{"formula": "Al3As2Se", "sg": "P-3m1", "xc": "SevenNet-l3i5 (machine-learned potential)", "GH [GPa]": 35.25, "Hill Young's modulus EH [GPa]": 92.19, "c11 [GPa]": 123.0, "c12 [GPa]": 58.58, "c13 [GPa]": 57.93, "c33 [GPa]": 123.9}
{"formula": "ordered Ba0.5Sr0.5TaO3", "sg": "P4/mmm", "xc": "MACE-MPA-0 (machine-learned potential)", "GH [GPa]": 71.33, "Hill Young's modulus EH [GPa]": 187.9, "c11 [GPa]": 321.2, "c12 [GPa]": 97.05, "c13 [GPa]": 95.61, "c33 [GPa]": 320.4}
{"formula": "ordered In0.5Al0.5P0.25Sb0.25As0.5", "sg": "Cmm2", "xc": "MACE-MPA-0 (machine-learned potential)", "GH [GPa]": 26.80, "Hill Young's modulus EH [GPa]": 70.19, "frequency of the highest optical mode at Γ in the computed cell [cm⁻¹]": 364.6, "In2Al2PAs3–In2Al2PSb3 mixing energy (Cmm2 endmembers as reference) [meV atom⁻¹]": 15.06, "ν_VRH": 0.309, "hardness (Vickers, empirical estimate) [GPa]": 4.047}
{"formula": "Y2Cd3Si2", "sg": "C2/m", "xc": "PET-OMat-S (machine-learned potential)", "GH [GPa]": 33.83, "Hill Young's modulus EH [GPa]": 86.61, "ν_VRH": 0.280, "longitudinal wave speed cL in a polycrystal [km s⁻¹]": 4.222, "shear sound speed (polycrystalline) [km s⁻¹]": 2.333, "θD^el [K]": 277.0}
{"formula": "LaPt2Al", "sg": "R-3m", "xc": "PET-OMat-S (machine-learned potential)", "GH [GPa]": 34.14, "Hill Young's modulus EH [GPa]": 91.94, "c11 [GPa]": 170.0, "c12 [GPa]": 84.24, "c13 [GPa]": 69.60, "c33 [GPa]": 126.3}
{"formula": "BiSb3Te6", "sg": "Pm", "xc": "rVV10", "GH [GPa]": 19.94, "Hill Young's modulus EH [GPa]": 50.06, "frequency of the highest optical mode at Γ in the computed cell [cm⁻¹]": 151.1, "Sb2Te3–Bi2Te3 mixing energy (R-3m endmembers as reference) [meV atom⁻¹]": 1.058, "ν_VRH": 0.255, "measured": "BiSb3Te6 (alloy, R-3m): shear modulus 20 GPa (ultrasonic pulse-echo); Bi0.5Sb1.5Te3 (alloy, R-3m): Young's modulus 48 GPa (polycrystal, ball milled, spark plasma sintered, grain size about 0.5 um, PEM), Poisson's ratio 0.292 (initial sample before powdering, 4 mass% excess Te, ultrasonic)"}
{"formula": "ordered RhAl0.5In0.5", "sg": "P-3m1", "case": "SL with (m, n) = (3, 3)", "xc": "MACE-MPA-0 (machine-learned potential)", "GH [GPa]": 61.75, "Hill Young's modulus EH [GPa]": 164.6, "ν_VRH": 0.333, "longitudinal wave speed cL in a polycrystal [km s⁻¹]": 5.113, "shear sound speed (polycrystalline) [km s⁻¹]": 2.561, "θD^el [K]": 344.3}
{"formula": "carbon dioxide-V", "xc": "GAM", "GH [GPa]": 135.0, "Hill Young's modulus EH [GPa]": 313.7, "c11 [GPa]": 324.5, "c12 [GPa]": -20.29, "c13 [GPa]": 125.7, "measured": "CO2 (solid, Pa-3): Young's modulus 13.12 GPa (80 K)"}
{"formula": "RbHSe", "sg": "P21/m", "xc": "PET-MAD-S 1.6 (machine-learned potential)", "GH [GPa]": 5.88, "Hill Young's modulus EH [GPa]": 15.19, "ν_VRH": 0.292, "longitudinal wave speed cL in a polycrystal [km s⁻¹]": 2.523, "shear sound speed (polycrystalline) [km s⁻¹]": 1.367, "θD^el [K]": 147.6}
{"formula": "LaY2RhPd2Sn3", "sg": "Amm2", "xc": "MACE-MPA-0 (machine-learned potential)", "GH [GPa]": 35.13, "Hill Young's modulus EH [GPa]": 92.98, "ν_VRH": 0.323, "longitudinal wave speed cL in a polycrystal [km s⁻¹]": 4.103, "shear sound speed (polycrystalline) [km s⁻¹]": 2.096, "θD^el [K]": 246.5}
{"formula": "ordered ZnSe0.125Te0.875", "sg": "P3m1", "xc": "DFT-PBEsol", "GH [GPa]": 23.91, "Hill Young's modulus EH [GPa]": 62.10, "c11 [GPa]": 85.29, "c12 [GPa]": 38.02, "c13 [GPa]": 28.38}
{"formula": "Ca4Cu3AgTe4F4", "sg": "I-42m", "xc": "PET-MAD-S 1.6+D3(BJ) (machine-learned potential)", "GH [GPa]": 17.19, "Hill Young's modulus EH [GPa]": 47.21, "frequency of the highest optical mode at Γ in the computed cell [cm⁻¹]": 310.2, "CaCuTeF–CaAgTeF mixing energy (P4/nmm endmembers as reference) [meV atom⁻¹]": 14.83, "ν_VRH": 0.373, "longitudinal wave speed cL in a polycrystal [km s⁻¹]": 3.864}